DFT results

orthorhombic La2YTe4 (#74) by r²SCAN+rVV10 → reflectance at 450 nm 28 %, reflectance at 550 nm 30 %, reflectance at 633 nm 25 %, reflectance at 650 nm 24 %
1T-SnSe2 by rVV10 (remark: doubtful: it relaxed to a cell whose proportions differ from the given one's by over 8%) → calculated direct gap Eg,dir 0.318 eV; vs measured: smallest direct gap = 1.62 eV (optical measurement)
NaInP2O7 (C2) by r2SCAN meta-GGA → first-neighbor distance r(P–O) 1.51 angstrom, first-neighbor distance r(In–O) 2.13 angstrom, first-neighbor distance r(Na–O) 2.26 angstrom
orthorhombic TiTaMo4 (#65), (131) face by r2SCAN meta-GGA → surface energy γ 2.9 J m⁻²
monoclinic ordered Sn0.75Ge0.25S0.25Se1.75 (#8) by r²SCAN+D3(BJ) → atomic volume 25 Å^3/atom
Ruddlesden-Popper Ca4Ti3O10, positive charge carriers (holes) by r²SCAN with spin–orbit coupling (remark: The holes are so heavy that they may hop rather than move in bands, which the calculation assumes) → Seebeck coefficient (1e+18 cm⁻³ doping, 300 K) 786 μV/K, Seebeck coefficient (1e+19 cm⁻³ doping, 300 K) 588 μV/K, Seebeck coefficient (1e+20 cm⁻³ doping, 300 K) 389 μV/K, Seebeck coefficient (1e+21 cm⁻³ doping, 300 K) 189 μV/K
pyrite-type GeN2 (Pa-3) by r2SCAN meta-GGA → dE_g/dP 40.6 meV/GPa, calculated bandgap volume deformation potential αV -11.1 eV, calculated direct-gap volume deformation potential aV -12.8 eV, hydrostatic bulk modulus 274 GPa; vs measured: bulk modulus = 284 GPa
rhombohedral Cs3Tm3NpS8 (#166) by r²SCAN+rVV10 → net non-4f magnetic moment 0.00 μB per formula unit
monoclinic Ba2MoO3F4 (#9), conduction electrons by HSE06 with spin–orbit coupling → Seebeck coefficient (1e+18 cm⁻³ doping, 300 K) -692 μV/K, Seebeck coefficient (1e+19 cm⁻³ doping, 300 K) -494 μV/K, Seebeck coefficient (1e+20 cm⁻³ doping, 300 K) -296 μV/K, Seebeck coefficient (1e+21 cm⁻³ doping, 300 K) -103 μV/K
trigonal Rb3Tl2Br9 (#164) by r²SCAN+rVV10 → formation energy from the elements -1.2 eV per atom
triclinic C20H14F4O4 (#2) by HSE06 hybrid DFT → calculated smallest direct gap 3.03 eV, calculated band-gap energy (incl. SOC) 3.01 eV
orthorhombic Cu5GaGe (#63) by r2SCAN meta-GGA → first-neighbor distance r(Cu–Ge) 2.42 angstrom, first-neighbor distance r(Cu–Ga) 2.45 angstrom
monoclinic MoP2O7 (#5) by r²SCAN+U → highest magnetic moment on any atom 1.13 μ_B, saturation magnetization 0.00 T, energy advantage of parallel spin alignment over the best alternative arrangement -3 meV per magnetic atom
tetragonal SrSnF4 (#129) by r²SCAN+rVV10 (remark: without LO-TO splitting) → ω_max(Γ) 476 1/cm
orthorhombic K2Ir(NH3)Cl5 (#62) by r2SCAN meta-GGA → mh* (∥ b) 2.2 m_e, a-axis hole effective mass 5.1 m_e, hole effective mass along c 5.5 m_e
Heusler Co2NbGa by r2SCAN meta-GGA → mean on-site interatomic force constant (IFC) for Co 140 N/m, mean on-site interatomic force constant (IFC) for Nb 230 N/m, mean on-site interatomic force constant (IFC) for Ga 149 N/m
orthorhombic MgPtSn (#62) by r2SCAN meta-GGA → N(EF) 0.25 per eV per atom
A15 Mo3Si (Pm-3n), (310) surface by r2SCAN meta-GGA → surface energy γ 2.9 J m⁻²
hexagonal Li3Sr2C6O6N6F (#176) by r2SCAN meta-GGA → zz component of the F electric-field-gradient tensor in its principal axis system 0.71 ×10²¹ V/m², F quadrupolar asymmetry parameter ηQ 0.00
tetragonal BaCu2S2 (#141) by r2SCAN meta-GGA → shear modulus G 12 GPa, Young modulus 34 GPa
Mg3CdS4 (P-43m) by r²SCAN with spin–orbit coupling → SO split-off energy 0.076 eV, valence-band spin-splitting energy 0.00 meV, conduction-electron spin splitting 0.00 meV
monoclinic Ni2Pd3Pt (#12) by r2SCAN meta-GGA → N(EF) 0.77 per eV per atom
tetragonal Hf5Fe4Rh (#123) by r2SCAN meta-GGA → ⟨q_Bader⟩(Hf) 1.33 e, ⟨q_Bader⟩(Fe) -1.27 e, ⟨q_Bader⟩(Rh) -1.56 e
orthorhombic MnCuSb2 (#38) by r2SCAN meta-GGA → electron occupation of the 3d subshell per manganese atom 5.6, centroid of the occupied Mn 3d PDOS (EF = 0) -3.24 eV, electron occupation of the 3d subshell per copper atom 9.7, centroid of the occupied Cu 3d PDOS (EF = 0) -3.37 eV, electron occupation of the 5s subshell per antimony atom 1.8, centroid of the occupied Sb 5s PDOS (EF = 0) -9.41 eV
rhombohedral Pd2CuAu (#160) by r2SCAN meta-GGA → ħω_p 6.00 eV, root mean square (RMS) electron velocity on the Fermi surface 6.13 ×10⁵ m/s, interconnect figure of merit ρλ 9.15 ×10⁻¹⁶ Ω m², lowest Drude plasma frequency 5.11 eV, ħω_p (max) 6.40 eV, electrical resistivity times electron mean free path (ρ·λ) for transport along the best axis 7.53 ×10⁻¹⁶ Ω m²
trigonal NaCaLaH6 (#143), calculated at 300 K by r2SCAN meta-GGA → lattice thermal conductivity along the a axis within a single 100 nm grain 1.1 W/(m K), κL along b in a single 100 nm grain 1.1 W/(m K), intragranular κ_lat along the c axis (grain size 100 nm) 3.5 W/(m K)
V3Pd2 (I4/mmm) by MACE-MPA-0 (machine-learned potential) → atomic volume 14 Å^3/atom
NbRh3 deposited on InAlP2 (001) by r²SCAN with HSE06 band edges (remark: this method failed its lab check) → Ec − EF at the interface 0.84 eV, EF − Ev at the interface 1.39 eV
monoclinic TaNbC (#12) by r2SCAN meta-GGA → zz component of the Ta electric-field-gradient tensor in its principal axis system -7.99 ×10²¹ V/m², Ta quadrupolar asymmetry parameter ηQ 0.10, magnitude of CQ(Ta) 612 MHz, highest ν_NQR(Ta) 131 MHz, zz component of the Nb electric-field-gradient tensor in its principal axis system -3.10 ×10²¹ V/m², Nb quadrupolar asymmetry parameter ηQ 0.16
monoclinic Li3Y2ScS6 (#12) by r2SCAN meta-GGA → convex hull distance ΔE_hull 7 meV atom⁻¹, energy of cohesion 4.98 eV per atom, ρ 3.07 g/cm3
orthorhombic Cs2CuAuF8 (#71) by r2SCAN meta-GGA → mh* (∥ b) 13 m_e, a-axis hole effective mass 47 m_e
tetragonal CuBe2GaSe4 (#121), calculated at 600 K by r2SCAN meta-GGA → third- to second-order force ratio F3/F2 in percent at classical thermal displacements 25, four-phonon scattering as a percentage of all scattering of heat-carrying phonons 17, 100 × κC/(κP + κC) 2